DFT results

rhombohedral B₆O [R3̄m, No. 166] / HSE06 / calculated band gap 2.83 eV
RuRhSb2 [Pmn21] / r2SCAN+rVV10 / calculated band gap 0.00 eV
Na2Ti2As2O [I4/mmm] / r2SCAN / calculated band gap 0.18 eV
trigonal AlBaGeH [P3m1, No. 156], external pressure of 4 GPa / PBE+D3(BJ) / calculated band gap 0.71 eV
K2WTcO6 [Fm-3m] / r2SCAN+rVV10 / calculated band gap 0.00 eV
monoclinic HfCaK₂Se₄ [P2/m, No. 10] / HSE06 / calculated band gap 1.70 eV
zinc-blende AlP [F-43m], -3% biaxial strain in the (001) plane / SCAN / calculated band gap 1.65 eV; vs experiment: unstrained AlP (zincblende, F-43m): band gap = 2.41 eV (300 K, indirect)
marcasite-type FeSe2 [Pnnm] / HSE06 / calculated band gap 1.50 eV; vs experiment: band gap = 0.9 eV
tetragonal ordered In₀.₅Ga₀.₅N [P4̄m2, No. 115] / GW (G₀W₀@PBE) / calculated band gap 0.90 eV; vs experiment: In0.5Ga0.5N (alloy, wurtzite, P63mc): band gap = 1.75 eV (film, 295 K, optical absorption)
rhombohedral MgPdC₂N₂ [R3̄m, No. 166] / r2SCAN / calculated band gap 0.00 eV
HfWS2Se2, sheet, on the lattice of HfZrS2Se2 / RPBE / calculated band gap 0.00 eV
InGa3P4 [I-42m], on the lattice of InGa3As4 / HSE06@PBE / calculated band gap 1.25 eV